At the r²SCAN+U level, Al4Mo6O15 in R-3c, No. 167 shows a volume per atom of 10.5 Å^3/atom. According to PET-OMat-S (machine-learned potential), IrMgSn2 in Cmcm, No. 63 has a volume per atom of 20.9 Å^3/atom. According to PET-MAD-S 1.6+D3(BJ) (machine-learned potential), 16H polytype of cadmium iodide in P63mc, No. 186 has a volume per atom of 35.5 Å^3/atom. When it is measured, the volume is 35.47 Å³/atom (diffraction). At the r²SCAN+rVV10 level, Sr8PdBi5 in I-4 shows a volume per atom of 35.8 Å^3/atom. At the SCAN level, CdPbSSe in P63mc, No. 186 shows a volume per atom of 31.8 Å^3/atom. According to DFT-LDA, Al3Te4 in C2/m has a volume per atom of 25.7 Å^3/atom. According to SCAN+rVV10, C3NbTi5 in P31m, No. 157 has a volume per atom of 13.2 Å^3/atom. According to r²SCAN+U, MgNiCo2O6 in P-1 has a volume per atom of 10.1 Å^3/atom. According to r²SCAN+rVV10, Ba6BiI3Po2 in C2/m, No. 12 has a volume per atom of 44.2 Å^3/atom. At the r²SCAN level, AgPt5Sc4 in P4/mmm, No. 123 shows a volume per atom of 17.3 Å^3/atom. At the GGA-PBEsol level, Nb2O6W in C222, No. 21 shows a volume per atom of 21.7 Å^3/atom. At the r²SCAN level, AsP3Sn4 in Pm-3m, No. 221 shows a volume per atom of 22.0 Å^3/atom.